- orthorhombic RbLuHfO4 (Pmma, orthorhombic): HSEsol volume per atom 18 Å³/atom
- tetragonal Os2Al2Si (I4/mmm, tetragonal): DFT (r2SCAN) heat of formation -0.5 eV/atom
- trigonal MoNbSi (P3m1, trigonal), at the lattice parameters of TaNbSi: DFT (PBEsol) calculated band gap Eg 0.0 eV
- rhombohedral ScYAl2N4 (R3m, rhombohedral): DFT (PBEsol) wavenumber of the lowest-lying optical phonon at the Brillouin zone centre (negative if imaginary) 130.1 cm^-1, κl,avg (300 K) 7.629 W m-1 K-1, in-plane (⊥ c) lattice thermal conductivity at 300 K 8.210 W m-1 K-1, direction-averaged lattice contribution to the thermal conductivity at 300 K with every element isotopically pure 7.631 W m-1 K-1
- orthorhombic BaBiF6 (Cmme, orthorhombic): DFT (PBEsol) total magnetic moment per atom 0.0 μ_B/atom
- rhombohedral Na4Zr2Si3O12 (R-3c, rhombohedral): DFT (r2SCAN) calculated density 3.39 g/cm^3, formation energy ΔEcp relative to the most competing phases 2 meV atom⁻¹, cohesive energy Ec 6.02 eV/atom
- trigonal Sr3Cu2H9 (P-3m1, trigonal): DFT (PBEsol) calculated density 4.41 g/cm^3, density of states at the Fermi energy 0.20 per eV per atom
- monoclinic CrIBr2 (C2/m, monoclinic): r2SCAN+rVV10 exfoliation energy (E_exf) 13.6 meV/Å²
- rock-salt TaC (Fm-3m, cubic): AM05 volume per atom 11 Å³/atom; vs experimental value: volume = 11.04 Å³/atom (diffraction)
- SnSi3 (R3m): DFT (PBEsol) volume per atom 23 Å³/atom
- Ce3B2N4 (Immm): DFT (PBE) calculated density 7.16 g/cm^3, formation energy ΔEcp relative to the most competing phases -14 meV atom⁻¹, cohesive energy Ec 6.56 eV/atom, density of states at the Fermi energy 1.02 per eV per atom; vs experimental value: density = 6.86 g/cm³ (orthorhombic, single crystal, calculated from X-ray cell)
- monoclinic K3Na3(NO2)Br5 (Cm, monoclinic): DFT (r2SCAN) volume per atom 27 Å³/atom
- trigonal BaGa2H2 (P-3m1, trigonal): DFT (PBEsol) electronic DOS in a window of about ±0.2 eV centered on the Fermi energy 0.053 states/eV per atom
- rhombohedral ScMgFe3Co (R3m, rhombohedral): DFT (r2SCAN) heat of formation -0.1 eV/atom
- monoclinic K2Cu2GeS4 (P2/c, monoclinic): hybrid DFT (HSE06) calculated smallest direct gap 2.73 eV, calculated density 3.40 g/cm^3, formation energy ΔEcp relative to the most competing phases 3 meV atom⁻¹
- calcite LuBO3 (R-3c, rhombohedral), under biaxial strain of -2% in the (0001) plane: PBE+D3(BJ) electron band mass 0.50 m_e